crystal  symmetry  case  method  remark  result  measured
ordered Sn0.375Ge0.25Si0.375  P3m1  -  DFT-r2SCAN  -  volume 26 Å³ per atom  -
Mn3Ga2Cl8  C2/m  -  r2SCAN+U+rVV10 shifted to the HSE06 gap  -  refractive index at 589 nm (along b) 1.93; refractive index at 589 nm (at 10° from c) 1.94; refractive index at 589 nm (at 28° from a) 1.97  -
IrCu7Zn4  P-1  -  DFT-r2SCAN  -  mean Bader basin volume (Ir) 18.3 Å³; mean Bader basin volume (Cu) 11.9 Å³; mean Bader basin volume (Zn) 11.8 Å³  -
ordered MgSe0.5S0.5  P-4m2  periodic 2/2 multilayer  B1WC  -  theoretical band gap 3.8 eV  -
Y211  Pnma  at 300 kelvin  DFT-r2SCAN  -  lattice thermal conductivity within one 100 nm grain (a) 2.5 W/(m K); lattice thermal conductivity within one 100 nm grain (b) 3.5 W/(m K); lattice thermal conductivity within one 100 nm grain (c) 2.3 W/(m K)  -
LaAu5In  P4/nmm  -  DFT-r2SCAN  -  quadrupole coupling size (In) 116 MHz; highest NQR line (In) 19.3 MHz  -
YSc5As6  C2/m  -  DFT-HSE06  -  theoretical band gap 0.0 eV  -
YGaI  P-3m1  mobile holes (h⁺)  HSE06 + spin-orbit coupling  -  Seebeck coefficient at 900 K (doping 1e+18 per cm³) -86 μV/K; Seebeck coefficient at 900 K (doping 1e+19 per cm³) -85 μV/K; Seebeck coefficient at 900 K (doping 1e+20 per cm³) -80 μV/K; Seebeck coefficient at 900 K (doping 1e+21 per cm³) 22 μV/K  -
4H-silver  P63/mmc  -1% [0001] uniaxial strain  mBEEF  -  volume 17 Å³ per atom  unstrained Ag (P63/mmc): volume 18.04 Å³/atom (diffraction)
Ti2S  Pnma  -  DFT-r2SCAN  -  elastic constant (C44) 102 GPa; elastic constant (C55) 45.8 GPa; elastic constant (C66) 113 GPa  -
P-421m AgYTe2(001)/Ia-3 Ho2O3(100) stack  -  -  r2SCAN+rVV10  -  work of separation 1.63 J/m²; shortest distance across 2.02 Å; interface dipole 3.36 eV  -
Ca3Ga2P4  Pnnm  -  r2SCAN shifted to the HSE06 gap  -  theoretical onset above band gap 0.23 eV; onset of direct absorption at 10 per μm 2.87 eV; direct absorption at 589 nm 2.3 per μm; efficiency of an ideal solar cell 0.5 μm thick by direct absorption 23.6 %  -
WVS3Se  P3m1  under biaxial strain of +0.5% in the (0001) plane  r2SCAN+D3(BJ)  -  lattice constant a 3.221 Å; lattice constant c 12.30 Å; density 6.158 g/cm³; mean distance to the nearest neighbour 2.405 Å; shortest distance from V to its first shell of neighbours 2.365 Å; longest distance from V to its first shell of neighbours 2.368 Å  -
La2Co  C2/m  -  r2SCAN+rVV10  elastically unstable  elastic constant (C46) -4.9 GPa  -
cadmium sulfide  P63mc  -  r2SCAN+rVV10  -  mean Bader charge (Cd) 0.94 e; mean Bader charge (S) -0.94 e  -
LiSrAgGeS4  I-4  -  r2SCAN shifted to the HSE06 gap  -  refractive index at long wavelengths 2.27; electronic permittivity 5.16; refractive index at 589 nm 2.37; birefringence at long wavelengths 0.099; birefringence at 589 nm 0.120; onset of direct absorption at 1 per μm 3.49 eV  -